DFT results

mBJ predicts that ZnSiO₃ (Ibam) (+2% strain along [001], no Poisson relaxation) has a calculated smallest valence-to-conduction band gap at the same k-point of 6.016 eV.
B1WC predicts that ordered ZnS₀.₂₅Se₀.₇₅ (Cm) (-1% (001) biaxial strain) has a calculated smallest valence-to-conduction band gap at the same k-point of 2.391 eV.
GW (G₀W₀@r²SCAN) gives InCaI₃ (R3m) a calculated smallest valence-to-conduction band gap at the same k-point of 5.335 eV.
hybrid DFT (HSE06) gives Al₂Ga₂B₃Sb₇ (R3m) a calculated smallest valence-to-conduction band gap at the same k-point of 0.223 eV.
DD-RSH-CAM predicts that Ba₅Sb₂OTe (P4/mmm) (using the Ba₅Sb₂OSe cell parameters) has a calculated smallest valence-to-conduction band gap at the same k-point of 1.190 eV.
HISS predicts that SnTi₂Sr₃O₉ (P3̄m1) has a calculated smallest valence-to-conduction band gap at the same k-point of 5.084 eV.
hybrid DFT (HSE06) predicts that ZnAl2O4 spinel (Fd-3m) (-2.25% uniaxial strain along [111]) has a calculated smallest valence-to-conduction band gap at the same k-point of 5.931 eV.
HISS predicts that ordered Cd₀.₂₅Zn₀.₇₅Se₀.₇₅Te₀.₂₅ (Pmm2) has a calculated smallest valence-to-conduction band gap at the same k-point of 2.162 eV.
PBEsol0 gives ZnAgCuSiSTe₃ (P1) (under biaxial strain of +1.6% in the (001) plane, other dimensions fixed) a calculated smallest valence-to-conduction band gap at the same k-point of 1.596 eV.
As measured, SnCs2Br4I2 (alloy, Fm-3m) has an optical gap of 1.63 eV (film, UV-vis-NIR absorption edge). hybrid DFT (HSE06) gives SnCs₂Br₄I₂(100) surface (I4/mmm) (film thickness 11.9 Å) a calculated smallest valence-to-conduction band gap at the same k-point of 2.193 eV.
Experiment gives BiOF (P4/nmm) at ambient pressure a band gap of 3.4 eV. r²SCAN0 predicts that BiOF (R3̄m) (at 9 gigapascals) has a calculated smallest valence-to-conduction band gap at the same k-point of 5.511 eV.
HSE12 gives ZnCuAgSiSe₄ (I4̄) (+1% (100) biaxial strain) a calculated smallest valence-to-conduction band gap at the same k-point of 1.787 eV, a strain energy of 0.978 meV per atom and an average in-plane stress (σxx + σyy)/2 (tensile > 0) of 0.681 GPa.
DSH predicts that Ba3In2O6 (I4/mmm) has a calculated smallest valence-to-conduction band gap at the same k-point of 4.074 eV.
In the lab, V2Zn3O8 (Cmce) shows a band gap of 2.96 eV (powder, UV-vis absorption edge with integrating sphere). RS-DDH predicts that V₂Zn₃O₈ (R3̄m) has a calculated smallest valence-to-conduction band gap at the same k-point of 5.271 eV.
GLLB-SC predicts that anti-K2NiF4-type Ca₄As₂O (+1.5% (100) biaxial strain) has a calculated smallest valence-to-conduction band gap at the same k-point of 2.970 eV.
hybrid DFT (HSE06) predicts that Al₂GaAs₃ (C222) has a calculated smallest valence-to-conduction band gap at the same k-point of 2.105 eV.